Calculated properties

1. TaNbC2 [P4/mmm]: rSCAN (remark: doubtful: it includes the strain energy of another functional's geometry) formation energy from the elements -0.74 eV atom⁻¹
2. RbSnSb [Imm2]: HSEsol magnetic moment 0.00 μB/atom
3. Rb2Ca2W3O12 [P212121]: r2SCAN meta-GGA (remark: without LO-TO splitting) highest-frequency Γ mode without LO–TO splitting 971 cm⁻¹
4. ordered W0.5Mo0.5O3 [#74], at 4 gigapascals: DFT (PBEsol) (remark: doubtful: the gap is so narrow that the bands may be crossed or inverted) calculated direct gap Eg,dir 0.141 eV
5. Li3BaCd2P3 [R3m]: r²SCAN+rVV10 V/N 20.4 Å^3/atom
6. α-Sn [Fd-3m], -2% biaxial strain in the (001) plane: DFT (PBEsol) V/N 34.1 Å^3/atom [experiment: unstrained Sn (Fd-3m): volume 34.19 Å³/atom (diffraction)]
7. fluorite-type LuH2 [#225], ε_biax = +2.25% in the (001) plane, all other strains zero: vdW-DF-cx (remark: without LO-TO splitting) highest-frequency Γ mode without LO–TO splitting 1174 cm⁻¹ [experiment: unstrained LuH2 (Fm-3m): highest zone-centre phonon 1200 cm⁻¹ (powder, Raman spectroscopy)]
8. LaRhP [P63/mmc]: r2SCAN meta-GGA formation energy from the elements -1.38 eV atom⁻¹